Be3ZnSe4 (P-43m), at 7.5 GPa
functional: LAK
V/N: 17.5 A^3/atom

In2GeTe4 (I-4, tetragonal)
functional: r²SCAN and r²SCAN+rVV10
remark: signs depend on the cell's orientation
ionic contribution to the clamped EO tensor element r51: -17.1 pm/V
ionic contribution to the clamped EO tensor element r41: 13.3 pm/V
ionic contribution to the clamped EO tensor element r13: -1.92 pm/V
ionic contribution to the clamped EO tensor element r63: -1.40 pm/V

Na4B2O5 (C2/c, monoclinic)
functional: HSE06
computed bandgap: 5.67 eV

ZnSeO3·H2O (P2_1/c, monoclinic)
functional: r²SCAN+rVV10
energy above the ground-state hull: 4 meV per atom
E_coh per atom: 3.73 eV atom⁻¹
mass density: 4.06 g/cm³
experimental value: density 3.83 g/cm³ (monoclinic)

Ca2TaO3 (Immm, orthorhombic), at p = 4 GPa
functional: mBEEF
mean density of states in a window of roughly ±0.2 eV centred on E_F: 0.399 states/eV per atom

Li2Mn3RhO8 (C2/m, monoclinic)
functional: HSE06
maximum magnitude of the atomic-sphere moment μ(Mn): 3.34 μ_B

SrAu6Sn2 (P4/mmm, tetragonal)
functional: r2SCAN
shortest Au–Sn bond length: 2.72 Å
minimum Au–Au interatomic distance: 2.89 Å
shortest Sr–Au bond length: 3.61 Å

C16H36Cu2F12N6O4P2 (P-1, triclinic)
functional: r²SCAN+rVV10
energy above the ground-state hull: 154 meV per atom
E_coh per atom: 4.28 eV atom⁻¹
mass density: 1.95 g/cm³

Na2CrV2Se6 (C2/m)
functional: r2SCAN
DOS at the Fermi level: 0.28 per eV per atom

Rh3Cd (P6_3/mmc, hexagonal)
functional: r2SCAN
phonon-limited basal-plane resistivity at 300 K: 22.13 micro-ohm cm
c-axis ρ_e-ph at 300 K: 35.69 micro-ohm cm
electron-phonon coupling strength λ: 0.422
300 K electron mean free path: 4.360 nm

Mg3RuRh2Ga3 (P-62m, hexagonal)
functional: r2SCAN
modulus of rigidity: 48.0 GPa
Young's modulus E: 127 GPa
lateral contraction ratio ν: 0.32
mass density: 7.02 g/cm³
bulk modulus under hydrostatic loading: 118 GPa
elastic anisotropy index Aᵁ: 0.09

HfTiNbPd (P4mm, tetragonal)
functional: r2SCAN
mean Hf Bader volume: 15.7 Å³
mean Ti Bader volume: 11.9 Å³
mean Nb Bader volume: 20.8 Å³
mean Pd Bader volume: 22.2 Å³

Sr3RuO5 (P4/mmm, tetragonal)
functional: r2SCAN
mass density: 5.58 g/cm³
energy above the convex hull of competing phases: 20 meV per atom
E_coh per atom: 5.35 eV atom⁻¹
DOS at the Fermi level: 0.23 per eV per atom

Mg3Bi2 (R-3c, rhombohedral), (0001)-oriented surface, 17.2-Å-thick slab
functional: PBEsol
surface ionization energy: 5.02 eV

RuNbO4 (P-42_1m, tetragonal), (0 0 1)-oriented surface, 11.5-Å-thick slab
functional: r2SCAN
E_surf: 1.99 J/m2

orthorhombic ZnSb (Pbca, orthorhombic)
functional: r²SCAN+D3
E_f: -0.05 eV atom⁻¹
experimental value: formation enthalpy -0.08188 eV/atom (298 K, drop solution calorimetry in liquid tin)